Computed values

## NpSeO₅, freestanding sheet
HISS results
CBM depth below vacuum: 4.13 eV

## triclinic C₂₀H₂₀N₄O₁₈Tb₂ in P1̄, no. 2
r2SCAN+rVV10 results
remark: 4f levels left out
electron affinity (EA) of a single layer: 0.78 eV
layer thickness z_max − z_min from atomic coordinates: 12.36 angstrom
interlayer distance in the bulk crystal: 8.85 angstrom
shortest interlayer contact: 1.80 angstrom

## monoclinic Sn₅S₆ in C2/m, no. 12
HSE06 results
calculated band gap: 0.00 eV

## a-Hf₀.₇Ti₀.₃O₂–GaN interface
r2SCAN with hybrid band edges results
remark: a learned potential made the glass
valence band discontinuity (barrier for holes from GaN into Hf₀.₇Ti₀.₃O₂): 0.955 eV

## orthorhombic Ti₃Pd₄Zn₄ in Immm, no. 71
r2SCAN results
magnetization M: 0.00 μB per atom

## monoclinic C₁₇H₁₁NO in Pc, no. 7
r2SCAN+rVV10 results
convex hull distance ΔE_hull: 239 meV atom⁻¹
atomization energy per atom: 5.46 eV atom⁻¹
volumetric mass density: 1.43 g/cc

## NiTe in R-3m
r2SCAN+rVV10 results
unscreened free-carrier plasma energy ħω_p: 4.90 eV
smallest principal Drude plasma energy ħω_p: 3.98 eV
lowest plasmon excitation energy: 3.36 eV
transparency window width above the plasmon energy: 0.00 eV
negative of the ratio of the real to the imaginary part of the permittivity at 633 nm: 0.94
solar absorptance of an opaque sample: 37 %

## monoclinic Lu₆In₅RhO₁₈ in Cm, no. 8
r2SCANh results
remark: the magnetic order is undecided
magnetization M: 0.07 μB per atom

## Cd3In2S6 in R3
r2SCAN+SOC results
spin splitting of the valence band: 14 meV
conduction band spin-splitting energy: 0.00 meV

## hexagonal Sr₂CuZn₂P₃ in P6₃/mmc, no. 194, evaluated at temperature T = 300 K
r2SCAN results
a-axis phonon thermal conductivity κph: 7.0 W/m·K
lattice contribution to the b-axis thermal conductivity: 7.0 W/m·K
lattice thermal conductivity along the c axis: 3.7 W/m·K

## triclinic BaNpO₄(OH)·H₂O in P1̄, no. 2
r2SCAN shifted to the HSE06 gap results
index of refraction at 589 nm along a principal axis tilted 57° from b: 1.75
index of refraction at 589 nm along a principal axis tilted 37° from b: 1.91
589 nm refractive index along an indicatrix axis inclined at 19° to a: 1.98

## tetragonal Na₅PS in P4/mmm, no. 123
PBEsol results
remark: doubtful
hole effective mass (harmonic mean over directions): 0.697 m_0

## monoclinic Ba₃Zn₄Sn₂ in C2/m, no. 12
r2SCAN results
C46: -3.1 GPa

## orthorhombic CsLi₂(NH₂)₃ in Cmcm, no. 63, mobile electrons
HSE06+SOC results
highest power factor normalised by the relaxation time at 300 K: 2.8 ×10¹⁰ W/(m K² s)
highest power factor normalised by the relaxation time at 600 K: 7.9 ×10¹⁰ W/(m K² s)
highest power factor normalised by the relaxation time at 900 K: 14 ×10¹⁰ W/(m K² s)

## SiO₂(001) (P4₃2₁2) grown on TlCl(100)
r2SCAN+rVV10 results
smallest cross-interface atomic separation: 2.18 angstrom

## Bi2NiTcO6 in P21/c
r2SCAN+U results
convex hull distance ΔE_hull: 32 meV atom⁻¹
volumetric mass density: 9.07 g/cc
DFT+SOC formation energy: -1.345 eV atom⁻¹

## Mo₄₆Ni₂₇W₂₇ metallic glass
r2SCAN results
remark: a learned potential made the glass
harmonic vibrational heat capacity per unit mass at 500 K: 0.223 J/(g K)
harmonic vibrational heat capacity per unit mass at 600 K: 0.224 J/(g K)

## Rb2MnTe2 in Ibam
r2SCAN+rVV10 and HSE06 results
ε_inf: 4.14
ε_ion: 2.66
real part of the refractive index: 2.03
birefringence: 0.178
reflectance in the transparent region below the gap: 0.116
electronic polarizability volume: 23.6 Å³ per formula unit

## tetragonal Cu₂CrSe₄ in I4̄2m, no. 121, neutral chromium-on-copper antisite defect (Cr_Cu), 35-atom supercell
r2SCAN+rVV10 results
calculated E_LUMO − E_HOMO: 0.000 eV

## SrZrO3 in Pnma, (010) surface, ending in O over Zr, from the bulk band edges
HSE06 results
CBM depth below vacuum: 1.29 eV

## tetragonal La₃As₂O₇Br in P4₂/mnm, no. 136
r2SCAN results
formation enthalpy: -2.83 eV atom⁻¹

## Ca3SrTa2O9 in P-3m1
MS1 results
mean atomic volume: 15.2 A^3/atom

## triclinic Rb₂Ni₂USe₄ in P1̄, no. 2
r2SCAN+rVV10 results
spin polarization at the Fermi level: -100 %

## monoclinic Rb₂LiAgThO₄ in Cm, no. 8
HSE06 results
mean atomic volume: 17.9 A^3/atom

## monoclinic Sr₆RhRu₂O₁₂ in C2/m, no. 12
r2SCAN results
magnetization M: 0.00 μB per atom

## orthorhombic MgIr₂N₆ in Cmmm, no. 65, at the lattice parameters of MgIr₂O₆
r2SCAN results
mean nearest-neighbor separation: 1.890 angstrom
average of the 3 shortest interatomic distances from the N site: 1.995 angstrom

## trigonal CaZn₂N₂ in P3̄m1, no. 164, at the r2SCAN geometry
r2SCAN with independent particles and HSE06's gap, where absorption reaches 1 per μm results
calculated Eg^opt: 1.93 eV
experiment: band gap = 1.9 eV (crystalline CaZn2N2, powder, 300 K, optical absorption)

## ZnO(112̄0) with an InF₃(011̄2) overlayer
r2SCAN+rVV10 with HSE06 band edges results
valence band lineup (InF₃ measured from ZnO): -2.45 eV
conduction band lineup (InF₃ measured from ZnO): 1.47 eV

## tetragonal ordered CsMg₀.₅Cd₀.₅P in P4̄m2, no. 115
r2SCAN+rVV10 shifted to the HSE06 gap results
calculated offset of the absorption onset above the band gap: 0.27 eV
optical absorption edge at 10 μm⁻¹ (direct transitions only): 2.89 eV
α_direct at λ = 589 nm: 1.4 per μm
ideal solar cell efficiency η (thickness L = 0.5 μm, direct absorption): 22.6 %

## SiGeO4 in I-4, +1.8% shear strain between [100] and [001]
HSE06 results
mean nearest-neighbor separation: 1.636 angstrom
shortest Ge–neighbor distance in the first coordination shell: 1.728 angstrom
first-shell Ge bond distance (max.): 1.729 angstrom

## Im-3m Li(111) on P63/mmc Hf3Al3C5(0001)
r2SCAN+rVV10 results
W_sep: 2.03 J m-2
smallest cross-interface atomic separation: 2.51 angstrom
Φ(Li) − Φ(Hf₃Al₃C₅): -0.327 eV

## rhombohedral Hf₂IrAl₃ in R3̄m, no. 166
r2SCAN results
modulus of elasticity in shear: 107 GPa
Young modulus: 263 GPa
Poisson's ratio ν: 0.23
volumetric mass density: 10.5 g/cc
inverse volume compressibility: 164 GPa
Ranganathan–Ostoja-Starzewski anisotropy index: 0.04